DFT results

## orthorhombic ZrTi₂Si (Cmcm)
r²SCAN results
energy above the ground-state hull: 83 meV per atom
cohesive energy: 5.48 eV per atom
total DOS at the Fermi energy: 0.93 per eV per atom
Sommerfeld constant without mass enhancement: 8.76 mJ/(mol K²)
density: 5.03 g/cc

## Co12Ag3Pd (P-6m2)
PBEsol+DMFT results
Sommerfeld coefficient γ: 294.2 mJ/(mol K²)

## Sc3RuRh2Al3 (P-62m)
r²SCAN results
energy above the ground-state hull: 86 meV per atom
cohesive energy: 5.27 eV per atom
total DOS at the Fermi energy: 0.74 per eV per atom
Sommerfeld constant without mass enhancement: 15.75 mJ/(mol K²)
density: 5.77 g/cc

## orthorhombic Sc₂HfPd₃Ge₃ (Amm2)
r²SCAN results
energy above the ground-state hull: 11 meV per atom
cohesive energy: 5.19 eV per atom
total DOS at the Fermi energy: 0.58 per eV per atom
Sommerfeld constant without mass enhancement: 12.33 mJ/(mol K²)
density: 8.73 g/cc
formation energy with SOC: -0.923 eV per atom

## cubic TaFe₂Ru (F4̄3m)
r²SCAN results
energy above the ground-state hull: 66 meV per atom
cohesive energy: 6.04 eV per atom
total DOS at the Fermi energy: 0.28 per eV per atom
Sommerfeld constant without mass enhancement: 2.60 mJ/(mol K²)
density: 11.88 g/cc
formation energy with SOC: -0.155 eV per atom

## FeB-type TiSi
PBEsol+DMFT at 600 K with a fixed double counting results
minimum of the magnetic-ion character at the VBM and at the CBM (DMFT, 0 if gapless or if the gap is set by a wide band): 0.00 %
electronic heat capacity coefficient by DMFT: 1.38 mJ/(mol K²)

## Mg14NiZn (Amm2)
r²SCAN results
energy above the ground-state hull: 70 meV per atom
cohesive energy: 1.86 eV per atom
total DOS at the Fermi energy: 0.32 per eV per atom
Sommerfeld constant without mass enhancement: 12.2 mJ/(mol K²)
density: 2.33 g/cc

## orthorhombic Cu₃Ge (Imm2)
r²SCAN results
energy above the ground-state hull: 77 meV per atom
cohesive energy: 3.81 eV per atom
total DOS at the Fermi energy: 0.25 per eV per atom
Sommerfeld constant without mass enhancement: 2.40 mJ/(mol K²)
density: 8.75 g/cc

## LiAm2Br6 (C2/m)
r²SCAN+rVV10 results
energy above the ground-state hull: 51 meV per atom
cohesive energy: 3.64 eV per atom
total DOS at the Fermi energy: 0.82 per eV per atom
Sommerfeld constant without mass enhancement: 17.28 mJ/(mol K²)
density: 5.64 g/cc
formation energy with SOC: -1.880 eV per atom

## trigonal IrCo(101̄1) slab (P3̄m1), 4.4 Å thick film
PBEsol+DMFT results
Sommerfeld coefficient γ: 38.14 mJ/(mol K²)

## orthorhombic Hf₃AgN (Cmcm)
r²SCAN results
energy above the ground-state hull: 13 meV per atom
cohesive energy: 6.20 eV per atom
total DOS at the Fermi energy: 0.60 per eV per atom
Sommerfeld constant without mass enhancement: 7.10 mJ/(mol K²)
density: 12.9 g/cc
formation energy with SOC: -0.848 eV per atom

## tetragonal Al₂Co (I4₁/amd)
PBEsol+DMFT results
Sommerfeld coefficient γ: 5.853 mJ/(mol K²)

## tetragonal Sr₂Ag₃InAl₄ (P4̄m2)
r²SCAN results
energy above the ground-state hull: 64 meV per atom
cohesive energy: 3.18 eV per atom
total DOS at the Fermi energy: 0.43 per eV per atom
Sommerfeld constant without mass enhancement: 10.2 mJ/(mol K²)
density: 5.31 g/cc

## tetragonal Ba₃HgTe₃ (P4/nmm)
r²SCAN+rVV10, harmonic results
first phonon band gap edge ratio from r2SCAN (upper/lower, 1 when there is no gap): 1
zero-point energy (ZPE) calculated with r2SCAN: 13.8 meV per atom
r2SCAN phonon entropy S_ph(298 K): 372.4 J/(mol K)

## trigonal Co₂AgGa₂ (P3̄m1)
PBEsol+DMFT results
Sommerfeld coefficient γ: 18.730 mJ/(mol K²)

## orthorhombic CsSm₂CuSe₄ (Cmcm)
r²SCAN+rVV10 results
50 K vibrational entropy: 52.0 J/(mol K)
100 K vibrational entropy: 138.4 J/(mol K)
200 K vibrational entropy: 258.4 J/(mol K)
298 K vibrational entropy: 334.4 J/(mol K)
600 K vibrational entropy: 472.0 J/(mol K)
1000 K vibrational entropy: 573.6 J/(mol K)

## Al2Te5 (C2/m)
r²SCAN+rVV10 results
50 K vibrational entropy: 55.3 J/(mol K)
100 K vibrational entropy: 125.3 J/(mol K)
200 K vibrational entropy: 222.6 J/(mol K)
298 K vibrational entropy: 287.0 J/(mol K)
600 K vibrational entropy: 405.3 J/(mol K)
1000 K vibrational entropy: 493.5 J/(mol K)

## rhombohedral TiMoC(112̄0) slab (R3m), 7.5 Å thick film
PBEsol+DMFT results
Sommerfeld coefficient γ: 6.720 mJ/(mol K²)

## orthorhombic BaTe₃ (Cmcm)
GGA-PBEsol results
lowest zone-center optical phonon frequency (negative if imaginary): 25.93 cm⁻¹
average linear thermal expansion coefficient at 300 K: 21.02 ppm/K
Grüneisen γ(300 K): 1.030
heat capacity C_p at 300 K: 100.04 J/(mol K)
third-law entropy at 298.15 K: 214.00 J/(mol K)

## orthorhombic ordered In₀.₂Ga₀.₈N (Imm2)
GGA-PBEsol results
lowest zone-center optical phonon frequency (negative if imaginary): 98.49 cm⁻¹
average linear thermal expansion coefficient at 300 K: 3.834 ppm/K
Grüneisen γ(300 K): 0.804
heat capacity C_p at 300 K: 36.52 J/(mol K)
third-law entropy at 298.15 K: 36.08 J/(mol K)

## tetragonal Ti₃PdZn₂ (P4mm)
r²SCAN results
energy above the ground-state hull: 24 meV per atom
cohesive energy: 3.87 eV per atom
total DOS at the Fermi energy: 0.52 per eV per atom
Sommerfeld constant without mass enhancement: 7.32 mJ/(mol K²)
density: 6.83 g/cc

## tetragonal Y₅Tl₄In (P4/mmm)
r²SCAN results
energy above the ground-state hull: 30 meV per atom
cohesive energy: 3.62 eV per atom
total DOS at the Fermi energy: 0.62 per eV per atom
Sommerfeld constant without mass enhancement: 14.7 mJ/(mol K²)
density: 8.48 g/cc
formation energy with SOC: -0.536 eV per atom

## Ti5In4Al (P4/mmm)
r²SCAN results
energy above the ground-state hull: 5 meV per atom
cohesive energy: 3.96 eV per atom
total DOS at the Fermi energy: 0.59 per eV per atom
Sommerfeld constant without mass enhancement: 13.9 mJ/(mol K²)
density: 6.50 g/cc

## rhombohedral Gd₂O₃ (R3̄c)
r²SCAN results
heat capacity at constant volume (50 K): 21.5 J/(mol K)
heat capacity at constant volume (100 K): 50.5 J/(mol K)
heat capacity at constant volume (200 K): 88.5 J/(mol K)
heat capacity at constant volume (298 K): 105.0 J/(mol K)
heat capacity at constant volume (600 K): 119.0 J/(mol K)
heat capacity at constant volume (1000 K): 122.5 J/(mol K)
experimental value: Gd2O3 (Ia-3): heat capacity = 106.7 J/(mol K) (298.15 K, evaluated compilation)

## La8ZnIn3 (Cmc21)
r²SCAN results
energy above the ground-state hull: 0.0 meV per atom
cohesive energy: 3.78 eV per atom
total DOS at the Fermi energy: 1.11 per eV per atom
Sommerfeld constant without mass enhancement: 31.4 mJ/(mol K²)
density: 6.56 g/cc

## zinc-blende ZnSe
a learned potential, quasi-harmonic to first order, at constant pressure, without any electrons' part, on a structure that the potential relaxed and DFT didn't results
MLIP-predicted specific heat at constant pressure at 300 K: 47.4 J/(mol K)
experimental value: heat capacity = 49 J/(mol K) (300 K)

## tetragonal Ag₅AuF₈ (I4̄)
r²SCAN results
50 K vibrational entropy: 101 J/(mol K)
100 K vibrational entropy: 224 J/(mol K)
200 K vibrational entropy: 405 J/(mol K)
298 K vibrational entropy: 529 J/(mol K)
600 K vibrational entropy: 762 J/(mol K)
1000 K vibrational entropy: 938 J/(mol K)

## tetragonal HfZrGe₂O₈ (I4̄m2)
r²SCAN results
heat capacity at constant volume (50 K): 25 J/(mol K)
heat capacity at constant volume (100 K): 88 J/(mol K)
heat capacity at constant volume (200 K): 173 J/(mol K)
heat capacity at constant volume (298 K): 217 J/(mol K)
heat capacity at constant volume (600 K): 271 J/(mol K)
heat capacity at constant volume (1000 K): 288 J/(mol K)

## tetragonal TiAg₃ (P4/nmm)
r²SCAN results
energy above the ground-state hull: 2 meV per atom
cohesive energy: 3.35 eV per atom
total DOS at the Fermi energy: 0.32 per eV per atom
Sommerfeld constant without mass enhancement: 3.04 mJ/(mol K²)
density: 8.96 g/cc

## SrScO(BO3) (Pnma)
r²SCAN results
heat capacity at constant volume (50 K): 16.1 J/(mol K)
heat capacity at constant volume (100 K): 50.4 J/(mol K)
heat capacity at constant volume (200 K): 96.6 J/(mol K)
heat capacity at constant volume (298 K): 121.8 J/(mol K)
heat capacity at constant volume (600 K): 154.0 J/(mol K)
heat capacity at constant volume (1000 K): 165.9 J/(mol K)

## monoclinic Ti(CO₃)₂ (P2₁/c)
r²SCAN results
100 K vibrational entropy: 39.6 J/(mol K)
200 K vibrational entropy: 94.5 J/(mol K)
298 K vibrational entropy: 141.3 J/(mol K)
600 K vibrational entropy: 251.1 J/(mol K)
1000 K vibrational entropy: 351.0 J/(mol K)

## V5Mo3 (Cmmm)
r²SCAN results
energy above the ground-state hull: 24 meV per atom
cohesive energy: 5.12 eV per atom
total DOS at the Fermi energy: 1.05 per eV per atom
Sommerfeld constant without mass enhancement: 19.68 mJ/(mol K²)
density: 7.99 g/cc